Computed values

crystal	space group	system	experiment	theory	remark	result
rock-salt sodium fluoride	-	-1% uniaxial strain along [110]	unstrained NaF (villiaumite, Fm-3m): density 2.8 g/cm³ (mineral specific gravity)	PBEsol	-	calculated density 2.819 g/cm3; ⟨d_NN⟩ 2.309 Å; shortest F–X distance (X in the first shell) 2.309 Å; maximum first-shell F–neighbour separation r_max 2.319 Å; mean strain normal to the load axis 0.258 %
SrMgMnSb2	C2	-	-	r²SCAN	-	net magnetic moment μ 0.00 μB/atom
Sc2Se2S	C2/m	-	-	HSE06	-	calculated minimum direct energy gap 2.08 eV; calculated density 3.94 g/cm3; energy above the lowest-energy combination of other phases 24 meV/atom
MnOBr	Pmmn	-	-	r²SCAN+rVV10	-	ΔE_f -1.57 eV atom⁻¹
Co2TeO6	P312	-	-	r²SCAN+rVV10	-	calculated E_g 0.00 eV
Na6Mg2Bi3Sb4	P4/nmm	-	-	r²SCAN	-	net magnetic moment μ 0.00 μB/atom
Si(OH)2F2	Pbca	-	-	HSE06	-	calculated minimum direct energy gap 8.40 eV
Rb2Ba9O9	I4/mmm	-	-	r²SCAN	-	calculated E_g 0.00 eV
gallium tantalate	Pbcn	temperature: 300	-	Boltzmann equation in PET-MAD, on a structure that the potential relaxed and DFT didn't	-	directionally averaged lattice contribution to the thermal conductivity at room temperature (MLFF + BTE) 8.83 W m⁻¹ K⁻¹; lattice thermal conductivity along the most conductive direction at room temperature from the Boltzmann transport equation with a machine-learned potential 10.23 W m⁻¹ K⁻¹; κ_L along the lowest-κ direction at room temperature (MLIP, BTE) 6.64 W m⁻¹ K⁻¹; max-to-min anisotropy ratio of the phonon thermal conductivity at room temperature from BTE calculations with a machine-learned force field 1.54; isotropic average of κ_l at room temperature in the absence of isotopic disorder (MLFF-based Boltzmann transport calculation) 8.85 W m⁻¹ K⁻¹; MLIP-predicted mean relative line width of the phonon modes at room temperature from the Peierls-Boltzmann equation 1.9 %
B2 MoW	Pm-3m	-	-	LAK	-	electronic density of states near the Fermi level (within about 0.4 eV) 0.438 states/eV per atom; mixing energy relative to Mo and W in the Im-3m structure -6.941 meV/atom
SnSiO4	P21212	(010) facet, 4.9 Å film	-	PBEsol	-	surface EA 5.18 eV
NaSn	R-3	-	-	r²SCAN	-	calculated density 3.99 g/cm3; energy above the lowest-energy combination of other phases 18 meV/atom; cohesive energy per atom 2.41 eV atom⁻¹
Al2PAs	R3m	(11-20) facet, 5.9 Å film	-	PBEsol	-	surface IP 5.46 eV
Ti2CoCu3Al2	Pn-3m	-	-	PBE	-	calculated density 6.18 g/cm3; cohesive energy per atom 4.49 eV atom⁻¹; electronic density of states at the Fermi level N(E_F) 0.46 per eV per atom
WC-type niobium mononitride	-	-	-	LAK	-	electronic density of states near the Fermi level (within about 0.4 eV) 0.088 states/eV per atom
Pd5Pt3Ge4Si4	Pm	-	-	PET-OMat-S (machine-learned potential)	-	bulk modulus B 139 GPa
antifluorite beryllium carbide	-	+0.8% uniaxial strain along [111]	-	PBEsol on HSE06 bands + spin-orbit coupling	-	directionally averaged electron mobility at room temperature 2180 cm² V⁻¹ s⁻¹; μ_e along the stress axis at room temperature 2175 cm² V⁻¹ s⁻¹; average electron mobility perpendicular to the stress at room temperature 2183 cm² V⁻¹ s⁻¹; directionally averaged hole mobility at room temperature 897.5 cm² V⁻¹ s⁻¹; hole mobility along the stress direction at room temperature 632.9 cm² V⁻¹ s⁻¹; 300 K mobility of holes averaged over directions perpendicular to the stress 1030 cm² V⁻¹ s⁻¹
rock-salt SrS	Fm-3m	+2.4% biaxial strain in the (001) plane	unstrained SrS (NaCl structure, Fm-3m): smallest direct gap 4.83 eV (2 K, at X)	PBE0@PBE	-	calculated direct gap E_g,dir 4.753 eV
silicon-III	-	(110) facet, 7.1 Å film, hydrogen-capped	-	r²SCAN	-	surface EA 3.51 eV
SrCaFe2O4	I-42m	gap: own, wavelength: 589, thickness: 500	-	r²SCAN+U+rVV10 with independent particles and r²SCAN+U+rVV10's gap, where absorption reaches 1 per μm	by direct transitions alone, 0.31 eV above the indirect gap	photon energy at which the absorption coefficient reaches 1 μm⁻¹ 1.99 eV
Cu4SnS4	I-42m	-	Cu4SnS4 (β, orthorhombic, Pnma): density 4.972 g/cm³ (298 K, from X-rays)	r²SCAN+rVV10	-	calculated density 5.09 g/cm3; cohesive energy per atom 3.74 eV atom⁻¹; electronic density of states at the Fermi level N(E_F) 0.124 per eV per atom
AgAl3	P-3m1	-	-	AM05	-	electronic density of states near the Fermi level (within about 0.2 eV) 0.330 states/eV per atom; mean Fermi velocity ⟨v_F⟩ 10.73 10⁵ m/s
magnesium germanium nitride	I-42d	-	-	LDA	-	lowest zone-center optical phonon frequency (negative if imaginary) 253.3 cm-1; average electronic part of the relative permittivity 5.015; polarization-averaged long-wavelength refractive index 2.239; optical birefringence (extraordinary minus ordinary) 0.082
ScAl2O3N	R3m	-	-	r²SCAN	-	volume 10.4 Å^3/atom
zinc tantalate	P21/c	-	ZnTa2O6 (Pbcn): volume 11.32 Å³/atom (diffraction)	r²SCAN	-	volume 11.4 Å^3/atom
Sb2Te3	Pnma	sheet, 1 layer	-	PET-MAD-S 1.6+D3(BJ) (machine-learned potential)	-	cleavage energy 0.32 J m⁻²
Chevrel-phase Mo3Se4	-	no spin	-	r²SCAN	-	ΔE_f -0.60 eV atom⁻¹
Cu3Mn4F14	P3	-	-	r²SCAN	-	volume 12.2 Å^3/atom
RbAuCl3	C2/m	-	-	optB86b-vdW	-	calculated density 4.49 g/cm3; energy above the lowest-energy combination of other phases 1 meV/atom
FeCoIrAl	F-43m	double counting: fixed, kelvin: 600	-	PBEsol+DMFT at 600 K with a fixed double counting, paramagnetic	-	gap in the paramagnetic DMFT spectral function 0.0 eV; max. long-lived local moment m_z (DMFT, PM phase) 2.7 Bohr magnetons; highest DMFT-calculated instantaneous local moment along the quantization axis 2.92 Bohr magnetons
CsCuF4	I4/mcm	-	-	r²SCAN	-	volume 19.6 Å^3/atom
9R-cesium nickel trifluoride	-	-	-	r²SCAN+U	-	calculated density 5.09 g/cm3